monoclinic NbMg2N3 in C2/c, #15 was studied in r2SCAN, where its ratio of bulk to shear moduli (K/G) equals 2.04, its longitudinal sound velocity equals 7.88 km/s, its shear-wave speed cs equals 4.29 km/s, its average speed of sound equals 4.78 km/s, its Debye temperature θD equals 618 K and its minimum phonon thermal conductivity equals 1.7 W/m·K.
Within r2SCAN, rhombohedral Rh7Ba3B2 in R-3m, #166 (remark: metallic, and in good metals electrons carry most of the heat) is found to have a ratio of bulk to shear moduli (K/G) of 2.69, a longitudinal sound velocity of 4.30 km/s, a shear-wave speed cs of 2.15 km/s, an average speed of sound of 2.41 km/s, a Debye temperature θD of 276 K and a minimum phonon thermal conductivity of 0.71 W/m·K.
Within r2SCAN, rhombohedral Ga2Cr3V3 in R32, #155 (remark: metallic, and in good metals electrons carry most of the heat) is found to have a ratio of bulk to shear moduli (K/G) of 1.30, a longitudinal sound velocity of 5.82 km/s, a shear-wave speed cs of 3.59 km/s, an average speed of sound of 3.96 km/s, a Debye temperature θD of 490 K and a minimum phonon thermal conductivity of 1.2 W/m·K.
Within r2SCAN, anatase-type SnO2 in I41/amd is found to have a ratio of bulk to shear moduli (K/G) of 3.00, a longitudinal sound velocity of 6.24 km/s, a shear-wave speed cs of 3.00 km/s, an average speed of sound of 3.37 km/s, a Debye temperature θD of 421 K and a minimum phonon thermal conductivity of 1.2 W/m·K. Experimentally, SnO2 (P42/mnm) has a transverse speed of sound of 3.81 km/s and a mean speed of sound of 4.252 km/s (single crystal, Voigt-Reuss-Hill average of ultrasonic elastic constants). Experimentally, SnO2 (cassiterite, P42/mnm) has a longitudinal speed of sound of 6.95 km/s (mean value for mineral). Experimentally, SnO2 (rutile, P42/mnm) has a Debye temperature of 554.8 K (298 K, from elastic constants, Hill average of measured single-crystal constants).
hexagonal Ba12Cl5F19 in P-62m, #189 was studied in r2SCAN, where its ratio of bulk to shear moduli (K/G) equals 2.54, its longitudinal sound velocity equals 4.14 km/s, its shear-wave speed cs equals 2.10 km/s, its average speed of sound equals 2.36 km/s, its Debye temperature θD equals 257 K and its minimum phonon thermal conductivity equals 0.62 W/m·K.
trigonal In6PdCa2 in P-3m1, #164 was studied in r2SCAN (remark: metallic, and in good metals electrons carry most of the heat), where its ratio of bulk to shear moduli (K/G) equals 3.67, its longitudinal sound velocity equals 3.37 km/s, its shear-wave speed cs equals 1.51 km/s, its average speed of sound equals 1.70 km/s, its Debye temperature θD equals 173 K and its minimum phonon thermal conductivity equals 0.42 W/m·K.
Within r2SCAN, tetragonal Ni4Co3Mo in I4/mmm, #139 (remark: metallic, and in good metals electrons carry most of the heat) is found to have a ratio of bulk to shear moduli (K/G) of 2.17, a longitudinal sound velocity of 6.17 km/s, a shear-wave speed cs of 3.30 km/s, an average speed of sound of 3.69 km/s, a Debye temperature θD of 491 K and a minimum phonon thermal conductivity of 1.4 W/m·K.
NiAs-type PbPt was studied in r2SCAN (remark: metallic, and in good metals electrons carry most of the heat), where its ratio of bulk to shear moduli (K/G) equals 3.18, its longitudinal sound velocity equals 3.19 km/s, its shear-wave speed cs equals 1.50 km/s, its average speed of sound equals 1.69 km/s, its Debye temperature θD equals 179 K and its minimum phonon thermal conductivity equals 0.43 W/m·K.
Within r2SCAN, monoclinic Zn7Pt3 in C2/m, #12 (remark: metallic, and in good metals electrons carry most of the heat) is found to have a ratio of bulk to shear moduli (K/G) of 3.50, a longitudinal sound velocity of 4.12 km/s, a shear-wave speed cs of 1.87 km/s, an average speed of sound of 2.11 km/s, a Debye temperature θD of 260 K and a minimum phonon thermal conductivity of 0.75 W/m·K.
Within r2SCAN, orthorhombic TcP3 in Pnma, #62 is found to have a ratio of bulk to shear moduli (K/G) of 1.28, a longitudinal sound velocity of 8.19 km/s, a shear-wave speed cs of 5.07 km/s, an average speed of sound of 5.60 km/s, a Debye temperature θD of 669 K and a minimum phonon thermal conductivity of 1.6 W/m·K.
Dy3NiGaS7 in P63 was studied in r2SCAN, where its ratio of bulk to shear moduli (K/G) equals 1.78, its longitudinal sound velocity equals 4.58 km/s, its shear-wave speed cs equals 2.60 km/s, its average speed of sound equals 2.89 km/s, its Debye temperature θD equals 316 K and its minimum phonon thermal conductivity equals 0.73 W/m·K.
Within r2SCAN, orthorhombic IrTaSi in Pnma, #62 (remark: metallic, and in good metals electrons carry most of the heat) is found to have a ratio of bulk to shear moduli (K/G) of 2.00, a longitudinal sound velocity of 5.54 km/s, a shear-wave speed cs of 3.03 km/s, an average speed of sound of 3.38 km/s, a Debye temperature θD of 411 K and a minimum phonon thermal conductivity of 1.1 W/m·K.
orthorhombic Pt2YSi in Cmcm, #63 was studied in r2SCAN (remark: metallic, and in good metals electrons carry most of the heat), where its ratio of bulk to shear moduli (K/G) equals 2.33, its longitudinal sound velocity equals 4.64 km/s, its shear-wave speed cs equals 2.42 km/s, its average speed of sound equals 2.71 km/s, its Debye temperature θD equals 312 K and its minimum phonon thermal conductivity equals 0.79 W/m·K.
tetragonal PdSe in P42/mbc, #135 was studied in r2SCAN, where its ratio of bulk to shear moduli (K/G) equals 4.23, its longitudinal sound velocity equals 4.22 km/s, its shear-wave speed cs equals 1.79 km/s, its average speed of sound equals 2.03 km/s, its Debye temperature θD equals 222 K and its minimum phonon thermal conductivity equals 0.59 W/m·K.
Within r2SCAN, monoclinic Ru2TiSr6O12 in C2/m, #12 is found to have a ratio of bulk to shear moduli (K/G) of 1.81, a longitudinal sound velocity of 6.64 km/s, a shear-wave speed cs of 3.75 km/s, an average speed of sound of 4.17 km/s, a Debye temperature θD of 519 K and a minimum phonon thermal conductivity of 1.4 W/m·K.
trigonal AlAu3Sc2 in P-3m1, #164 was studied in r2SCAN (remark: metallic, and in good metals electrons carry most of the heat), where its ratio of bulk to shear moduli (K/G) equals 4.45, its longitudinal sound velocity equals 3.81 km/s, its shear-wave speed cs equals 1.58 km/s, its average speed of sound equals 1.79 km/s, its Debye temperature θD equals 203 K and its minimum phonon thermal conductivity equals 0.56 W/m·K.
orthorhombic RhCrV6 in Cmmm, #65 was studied in r2SCAN (remark: metallic, and in good metals electrons carry most of the heat), where its ratio of bulk to shear moduli (K/G) equals 2.71, its longitudinal sound velocity equals 6.02 km/s, its shear-wave speed cs equals 3.00 km/s, its average speed of sound equals 3.36 km/s, its Debye temperature θD equals 426 K and its minimum phonon thermal conductivity equals 1.2 W/m·K.
Within r2SCAN, tetragonal Al2Ru2SrB in P4/mmm, #123 (remark: metallic, and in good metals electrons carry most of the heat) is found to have a ratio of bulk to shear moduli (K/G) of 1.35, a longitudinal sound velocity of 6.28 km/s, a shear-wave speed cs of 3.84 km/s, an average speed of sound of 4.24 km/s, a Debye temperature θD of 490 K and a minimum phonon thermal conductivity of 1.2 W/m·K.
Within r2SCAN, monoclinic Zn2RuMg8 in C2/m, #12 (remark: metallic, and in good metals electrons carry most of the heat) is found to have a ratio of bulk to shear moduli (K/G) of 1.95, a longitudinal sound velocity of 4.89 km/s, a shear-wave speed cs of 2.69 km/s, an average speed of sound of 3.00 km/s, a Debye temperature θD of 334 K and a minimum phonon thermal conductivity of 0.80 W/m·K.
monoclinic CuY2Si in P21/m, #11 was studied in r2SCAN (remark: metallic, and in good metals electrons carry most of the heat), where its ratio of bulk to shear moduli (K/G) equals 1.73, its longitudinal sound velocity equals 5.26 km/s, its shear-wave speed cs equals 3.01 km/s, its average speed of sound equals 3.34 km/s, its Debye temperature θD equals 355 K and its minimum phonon thermal conductivity equals 0.80 W/m·K.
Within r2SCAN+rVV10, Ta2CSe2 in R-3m (remark: metallic, and in good metals electrons carry most of the heat) is found to have a ratio of bulk to shear moduli (K/G) of 1.70, a longitudinal sound velocity of 3.50 km/s, a shear-wave speed cs of 2.01 km/s, an average speed of sound of 2.23 km/s, a Debye temperature θD of 257 K and a minimum phonon thermal conductivity of 0.62 W/m·K.
Within r2SCAN, triclinic AgH2As3O9 in P-1, #2 is found to have a ratio of bulk to shear moduli (K/G) of 2.04, a longitudinal sound velocity of 4.00 km/s, a shear-wave speed cs of 2.18 km/s, an average speed of sound of 2.43 km/s, a Debye temperature θD of 317 K and a minimum phonon thermal conductivity of 0.89 W/m·K.
monoclinic AgLaCa2Te4 in P2/m, #10 was studied in r2SCAN+rVV10, where its ratio of bulk to shear moduli (K/G) equals 2.14, its longitudinal sound velocity equals 3.68 km/s, its shear-wave speed cs equals 1.97 km/s, its average speed of sound equals 2.20 km/s, its Debye temperature θD equals 207 K and its minimum phonon thermal conductivity equals 0.42 W/m·K.
rhombohedral In2C3N6 in R-3c, #167 was studied in r2SCAN, where its ratio of bulk to shear moduli (K/G) equals 2.69, its longitudinal sound velocity equals 5.73 km/s, its shear-wave speed cs equals 2.86 km/s, its average speed of sound equals 3.20 km/s, its Debye temperature θD equals 395 K and its minimum phonon thermal conductivity equals 1.1 W/m·K.